DFT results

r2SCAN + SOC predicts that CB electrons in perovskite lanthanum indium oxide has a S at carrier concentration 1e+18 cm⁻³ and T = 600 K of -488 uV/K, a S at carrier concentration 1e+19 cm⁻³ and T = 600 K of -293 uV/K and a S at carrier concentration 1e+20 cm⁻³ and T = 600 K of -120 uV/K.
r2SCAN+rVV10 shifted to the HSE06 gap gives LiCeBiS$_{4}$ (No. 74) a computed excess of the optical onset over the energy gap of 0.24 eV, an optical absorption edge at 10 μm⁻¹ (direct transitions only) of 2.62 eV, a direct optical absorption coefficient α at λ = 589 nm of 5.8 per μm and an ideal PCE at 0.5 μm absorber thickness (direct transitions only) of 23.8 %.
r2SCAN+U shifted to the HSE06 gap predicts that SrTi$_{4}$O$_{8}$ (No. 12) has a refractive index at 589 nm nearly normal to the ab plane of 1.88, an index of refraction for b-polarized light (589 nm) of 2.28 and a n(589 nm) at 3° from the a axis of 2.73.
HSE06 gives Mg$_{2}$Zn$_{3}$S$_{4}$Se (No. 160) (using the Mg$_{2}$Cd$_{3}$S$_{4}$Se cell parameters) a computed E$_{g}$ of 2.28 eV.
PBEsol predicts that Mn2YGeSi (I4mm, tetragonal) has a net magnetic moment μ of 0.71 μB per atom.
r2SCAN gives the (101) Mo$_{4}$CH$_{2}$ surface (No. 55) a surface energy σ of 2.56 J/m2.
r2SCAN+D3(BJ) gives ScPd2CuGa2 (P-3m1) a volume of 15.2 Å^3/atom.
r2SCAN+rVV10 predicts that glassy 61.1HfO$_{2}$-30.6Sc$_{2}$O$_{3}$-8.3Y$_{2}$O$_{3}$ (mol%) (remark: a learned potential made the glass; this method failed its lab check; its conductivities tend to be low) has an AF thermal conductivity at 100 K of 0.414 W m-1 K-1, an AF thermal conductivity at 150 K of 0.596 W m-1 K-1, an AF thermal conductivity at 200 K of 0.729 W m-1 K-1, an AF thermal conductivity at 250 K of 0.823 W m-1 K-1, an AF thermal conductivity at 400 K of 0.967 W m-1 K-1 and an AF thermal conductivity at 500 K of 1.01 W m-1 K-1.
PBEsol+DMFT gives CoAgSn4 (P4/mmm) (on the lattice of CoCuSn4) a largest screened d-shell local moment in the paramagnetic phase of 0.151 μB, a largest instantaneous d-shell magnetic moment of 1.337 μB and a ratio of the quasiparticle effective mass to the band mass of 1.188.
r2SCAN+rVV10 predicts that C$_{14}$H$_{14}$CuN$_{4}$O$_{8}$ (No. 2) has a compression modulus of 23 GPa.
r2SCAN gives HgZnS$_{2}$ (No. 33) a root-mean-square displacement of sulfur atoms along a at 298 K of 0.111 Å, a S rms displacement from equilibrium along b, ⟨u_b²⟩^(1/2), at 298 K of 0.109 Å and an rms displacement of S along c at 298 K of 0.111 Å.
r2SCAN gives Ca$_{3}$Au$_{3}$In (No. 62) a compression modulus of 57 GPa.
a dielectric-dependent hybrid + SOC predicts that a KNbO$_{3}$/SrSnO$_{3}$ heterostructure on KTaO$_{3}$(001) (remark: this method failed a lab check: barrier for electrons) has a conduction band offset ΔE$_{c}$ (positive if lower in KNbO$_{3}$) of 0.975 eV.
r2SCAN+rVV10 predicts that C$_{7}$H$_{2}$ClF$_{3}$O$_{2}$ (No. 14) has a ΔE(VB1–VB2) of 0.00 eV.
HSE06 predicts that Mg$_{7}$FeSi$_{4}$O$_{16}$ (No. 2) has a maximum magnitude of the atomic-sphere moment μ(Fe) of 3.49 μB.
HSE06+D3 predicts that CO2 (Pbcn) (at 0.5 GPa) has an a-axis length of 4.761 Å, a lattice constant b of 6.289 Å, a c-axis lattice parameter of 5.840 Å, a theoretical density of 1.672 g/cc, an average nearest-neighbor distance ⟨d$_{NN}$⟩ of 1.162 Å and a shortest O nearest-neighbour distance of 1.162 Å. In experiments on CO2 (solid, Pa-3) at ambient pressure, the density is 1.56 g/cm³ (solid).
r2SCAN+U gives MnCrSb2O8 (Cmmm) an effective electron mass in the c direction of 2.2 mₑ, an electron effective mass along b of 8.3 mₑ and a m$_{e}$*[100] of 8.7 mₑ.
r2SCAN+rVV10 with HSE06 band edges gives the point defect C$_\text{As}$ in LiBaAs (No. 187) a ZPL position for hole capture by a center of charge -1 of 0.89 eV, a relaxation energy for hole capture in charge state -1 of 0.32 eV, a mean energy of the phonons coupled to hole capture by a centre of charge -1 of 26 meV, a lower-bound Huang-Rhys factor for capture of a hole by the defect with charge -1 of 12.3, a classical hole capture barrier (q = -1) of 0.24 eV and a luminescence band maximum for radiative capture of a hole by the defect with charge -1 of 0.56 eV.
PBEsol predicts that TiRuCu (No. 107) has a Debye temperature derived from elastic moduli of 395.8 K.
r2SCAN+D4 gives TiTeSe (No. 11) a sliding energy barrier of 2.94 meV/Å² and a sliding barrier ΔE$_{slide}$ (larger value if there are two inequivalent gaps) of 2.94 meV/Å².
r2SCAN+rVV10 gives (NH$_{4}$)$_{2}$CuBr$_{4}$·2H$_{2}$O (No. 136) a distance between the nearest hydrogen and oxygen atoms of 0.98 Å, a distance between the nearest nitrogen and hydrogen atoms of 1.03 Å, a distance between the nearest copper and oxygen atoms of 1.94 Å, a distance between the nearest hydrogen and bromine atoms of 2.30 Å and a distance between the nearest copper and bromine atoms of 2.42 Å.
PET-OMAD-S (machine-learned potential) gives MoRu$_{3}$Al$_{2}$ (No. 123) (remark: without LO-TO splitting) a highest-frequency Γ mode without LO–TO splitting of 366 cm⁻¹.
HSE06+D3 predicts that thiourea (thiocarbamide) (No. 62) (at p = 6 GPa) has a volume of 8.4 Å^3/atom. Experimentally, CH4N2S (Pnma) at ambient pressure has a volume of 11.27 Å³/atom (diffraction).
r2SCAN predicts that Ba$_{3}$CaIrO$_{6}$ (No. 167) has a net magnetic moment μ of 0.09 μB per atom.
HSE06 + SOC gives CB electrons in In$_{2}$Sn$_{2}$O$_{7}$ (No. 227) a S at carrier concentration 1e+18 cm⁻³ and T = 600 K of -381 uV/K, a S at carrier concentration 1e+19 cm⁻³ and T = 600 K of -193 uV/K and a S at carrier concentration 1e+20 cm⁻³ and T = 600 K of -60 uV/K.
r2SCAN gives TbOsGa$_{3}$ (No. 221) an electron-phonon interaction constant λ$_{el}$-ph of 0.52, a relative contribution of the three lowest phonon branches to λ of 14 %, a superconducting transition temperature neglecting 4f magnetic moments of 1.1 K, a T$_{c}$ (anisotropic gap, no 4f moments) of 1.3 K, a McMillan superconducting critical temperature in the absence of 4f moments of 1.3 K and a superconducting transition temperature from the Allen–Dynes equation without 4f moments of 1.3 K.
r2SCAN predicts that CaPdIn$_{5}$ (No. 123) has an optical absorption per unit volume of a small spherical particle in water between 400 and 700 nm of 14 μm²/μm³ and an optical absorption per unit volume of a small spherical particle in water between 700 and 1350 nm of 3.1 μm²/μm³.
PBEsol predicts that α-dimagnesium tricarbide (biaxially strained by -2% in the (001) plane) has a volume of 12.2 Å^3/atom.
r2SCAN predicts that Li$_{2}$MgGeSe$_{4}$ (No. 31) has a ΔE(VB1–VB2) of 0.04 eV.
r2SCAN predicts that Li$_{2}$Ag$_{2}$Al (No. 12) has a color coordinate L* of 93, a CIE a* of -3, a CIE 1976 b* coordinate of 6 and a chroma (C*$_{ab}$) of 7.
r2SCAN gives NiRh$_{4}$Zn$_{2}$Sn (No. 123) an unscreened intraband plasma energy of 3.97 eV, a lowest principal unscreened plasma frequency of 3.82 eV, a lowest plasmon energy of 18.45 eV, a plasmonic figure of merit −ε′/ε″ at 633 nm of 0.06, a solar absorptance of an opaque sample of 41 % and a luminous transmittance of a 10 nm thick film of 19 %.
r2SCAN with HSE06 band edges gives O on N's site in WN2 (Fd-3m) (remark: further charges may be stable) a (+/0) donor level above the valence band of 1.37 eV and a (+/0) donor level below the conduction band of 0.00 eV.